Calculations on PtRb2S2 [Immm] with SevenNet-l3i5 (machine-learned potential) yield an atomic volume of 27.3 Å3/atom. In experiments on PtRb2S2 (Immm), the volume is 26.33 Å³/atom (diffraction).

Calculations on C12H8CdI2N4O [P2_1] with r2SCAN+rVV10 yield an electron effective mass m_n* (density of states) of 5.1 m0, a 300 K effective density of conduction-band states N_C of 2.9e+20 per cm³, an energy separation to the next conduction band of 0.00 eV, a hole eff. mass of 16 m0, a m*_DOS,h of 9.8 m0 and an effective density of states in the valence band at 300 K of 7.6e+20 per cm³.

Calculations on AgAcSeS [R-3m] with r2SCAN+rVV10 yield an electron effective mass m_n* (density of states) of 0.34 m0, a 300 K effective density of conduction-band states N_C of 5e+18 per cm³, an energy separation to the next conduction band of 0.53 eV, a hole eff. mass of 1.6 m0, a m*_DOS,h of 4.3 m0 and an effective density of states in the valence band at 300 K of 2.3e+20 per cm³.

Calculations on AgZn2InS4 [I-42m] with HSE06, of the electrons alone, at long wavelengths yield a birefringence of 0.019 and an index of refraction of 2.344.

With r2SCAN, we obtain for wurtz-stannite SnCdLi2S4 a number of electrons in occupied 4d states per Cd atom of 10, a mean energy of the filled cadmium 4d states measured from the valence band edge of -7.23 eV, a number of electrons in occupied 5s states per Sn atom of 1.1, a mean energy of the filled tin 5s states measured from the valence band edge of -7.78 eV, a number of electrons in occupied 5p states per Sn atom of 2.0 and a number of electrons in occupied 3p states per S atom of 5.0.

With r2SCAN, we obtain for Al5Zn12Sr2 [R-3m] an electric field gradient V_zz at Sr of 0.29 ×10²¹ V/m², a η_Q(Sr) of 0.00, a magnitude of C_Q(Sr) of 2.12 MHz and a highest ν_NQR(Sr) of 0.354 MHz.

Calculations on Ni6Co6FeMn [P-6] with MEAM (force field) yield a transverse elastic wave velocity in the polycrystal of 3.135 km s⁻¹ and an elastic-constant Debye temperature T_D of 466.8 K.

Calculations on CaSrBa2Sb2O [Immm] with r2SCAN+rVV10 yield a ΔE(VB1–VB2) of 0.18 eV.